crystal	symmetry	case	theory	remark	result	observed
monoclinic WNi₂Pt₆	C2/m	-	DFT (r2SCAN)	-	mean interband ε2 from 800 to 2500 nm 83	-
cubic ZnCo₂S₄	Fd-3m	temperature: 300	Boltzmann equation in the hybrid HSE06	-	mean lattice thermal conductivity at 300 K by the Boltzmann equation in HSE06 30.76 W/(m K); lattice thermal conductivity in its worst direction at 300 K by the Boltzmann equation in HSE06 30.76 W/(m K); ratio of the best direction's lattice thermal conductivity to the worst's at 300 K by the Boltzmann equation in HSE06 1.00; mean width of the phonons, as a share of their frequency, at 300 K by the Boltzmann equation in HSE06 0.46 %; share of the lattice thermal conductivity that is tunnelling between modes at 300 K by the Boltzmann equation in HSE06 1.09 %	-
FeCuAl2	P4/mmm	-	DFT (r2SCAN)	The state that began with all its spins parallel has moments of quite other sizes, and lies 88 meV per spin above this order in r2SCAN, which is far less than in the model. So its spins don't follow the model, and none of these values can be relied on	mean spins with what they induce (Fe) 1 μB	-
trigonal Sr₂CuZnO₂Se₂	P3m1	-	DFT (r2SCAN)	-	nearest neighbours (Cu–O) 1.89 Å; nearest neighbours (Zn–O) 1.89 Å; nearest neighbours (Sr–O) 2.40 Å; nearest neighbours (Cu–Se) 2.44 Å; nearest neighbours (Zn–Se) 2.49 Å	-
TiCoSi	P-62m	-	DFT (r2SCAN)	-	colour CIELAB (L*) 79; colour CIELAB (a*) 0.00; colour CIELAB (b*) 1; colour CIELAB (C*) 1	-
ScPuF6	Fm-3m	-	r2SCAN+U	-	energy above hull 99 meV/atom; density 4.16 g/cm³	-
a-Se-Ge-Te (26 at.% Ge and 18 at.% Te, balance Se)	-	-	r2SCAN+rVV10	a learned potential made the glass	mean Born charge (Ge) 2.39 e; mean Born charge (Se) -1.15 e; mean Born charge (Te) 0.11 e	-
CuCrSe2	R3m	(10-14) surface, ending in half a plane of Cu over Se and, on the other side, ending in half a plane of Cu over CrSe	DFT (r2SCAN)	-	mean surface energy 0.60 J/m²; mean tensile surface stress averaged over directions 0.5 N/m	-
B2 YRh	-	-	r2SCAN0	-	energy of formation -1.1 eV/atom	formation enthalpy -152 kJ/mol
cubic Sr₄MnFe₃O₁₂	Im-3m	-	r2SCAN+U	-	bulk modulus 160 GPa	-
Yb3Pt2Ga9	Immm	-	DFT (r2SCAN)	-	bulk modulus 91 GPa	-
rhombohedral Sr₃Pd₇Cu₂	R-3m	-	DFT (r2SCAN)	-	permittivity at 633 nm (ε1) -3.1; permittivity at 633 nm (ε2) 22	-
orthorhombic Ag₄In₂Ga₅	Immm	-	DFT (r2SCAN)	-	nearest neighbours (Ga–Ga) 2.61 Å; nearest neighbours (Ag–Ga) 2.68 Å; nearest neighbours (Ag–In) 2.87 Å	-
Cs3HfF7	Cm	-	DFT (r2SCAN)	-	mean Bader charge (Cs) 0.93 e; mean Bader charge (Hf) 2.90 e; mean Bader charge (F) -0.81 e	-
La₆GaSb₂	-	thin (10-10)-oriented layer, thickness ≈ 15 Å, indices referred to the ordered cell, Y substituted for the outermost La	DFT-PBEsol	-	density of states within about 0.2 eV of the Fermi level 1.440 states/eV per atom	-
orthorhombic BaZnF₄	Pnma	-	DFT (r2SCAN)	-	field gradient Vzz (Ba) -8.39 ×10²¹ V/m²; field gradient's asymmetry (Ba) 0.90; quadrupole coupling size (Ba) 47.9 MHz; highest NQR line (Ba) 27.0 MHz; field gradient Vzz (Zn) -4.15 ×10²¹ V/m²; field gradient's asymmetry (Zn) 0.94	-